Simulation summary

monoclinic Zn2HgCdTeSe3 (space group #8) by r²SCAN -> formation energy from the elements -0.60 eV atom⁻¹
tetragonal Mg2EuSi2 (space group #139) by r²SCAN -> formation energy from the elements -0.42 eV atom⁻¹
trigonal InPtS4 (space group #143) by r2SCAN+rVV10 -> formation energy from the elements -0.50 eV atom⁻¹
hexagonal cadmium selenide (CdSe) (space group #194), started as C2/m by LDA -> formation energy from the elements -0.45 eV atom⁻¹ [measured: CdSe (P63mc): formation enthalpy -0.741 eV/atom (298 K, experimental value quoted from handbooks)]
tetragonal IrNa4O4 (space group #87) by r²SCAN -> formation energy from the elements -1.44 eV atom⁻¹
cubic AlPtW6 (space group #200) by AM05 -> formation energy from the elements -0.08 eV atom⁻¹
monoclinic BiSb2Se5 (space group #12) by r2SCAN+rVV10 -> formation energy from the elements -0.29 eV atom⁻¹
tetragonal TiCd2O4 (space group #95) by r²SCAN -> formation energy from the elements -2.17 eV atom⁻¹
Ca12MgZn6 (space group Im-3) by r²SCAN -> formation energy from the elements -0.15 eV atom⁻¹
monoclinic ZnMgSi2P4 (space group #4) by r2SCAN+rVV10 -> formation energy from the elements -0.44 eV atom⁻¹
monoclinic ZrMnSrN3 (space group #11) by r²SCAN -> formation energy from the elements -1.16 eV atom⁻¹
BaCu2Ga (space group R-3m) by PET-OMAD-S (machine-learned potential) -> formation energy from the elements -0.20 eV atom⁻¹
cubic ZnIrTi6 (space group #200) by r²SCAN -> formation energy from the elements -0.36 eV atom⁻¹
Ga5Al3N4Sb4 (space group R3m) by r²SCAN -> formation energy from the elements -0.24 eV atom⁻¹
cubic PtV3N (space group #221) by PET-OMAD-S (machine-learned potential) -> formation energy from the elements -0.90 eV atom⁻¹
monoclinic V2PaTl3Se6 (space group #12) by r2SCAN+rVV10 -> formation energy from the elements -1.01 eV atom⁻¹
Sc2Mg7 (space group P-31m) by r²SCAN -> formation energy from the elements 0.02 eV atom⁻¹
Sr3WO6 (space group P21/c) by HSE06 -> formation energy from the elements -2.78 eV atom⁻¹
orthorhombic ZnCdMgSe3 (space group #44) by PBEsol -> formation energy from the elements -0.80 eV atom⁻¹
monoclinic In3Al5Cu4Fe2 (space group #5) by PET-OMat-S (machine-learned potential) -> formation energy from the elements -0.04 eV atom⁻¹
orthorhombic SnHgCu2S2Te2 (space group #42) by HSE06 -> formation energy from the elements -0.30 eV atom⁻¹
triclinic InAg2SrF8 (space group #2) by r²SCAN -> formation energy from the elements -2.49 eV atom⁻¹
trigonal Mn3VTiZr (space group #164) by r²SCAN -> formation energy from the elements -0.15 eV atom⁻¹
BaIn7Sn5 (space group Imm2) by r²SCAN -> formation energy from the elements -0.06 eV atom⁻¹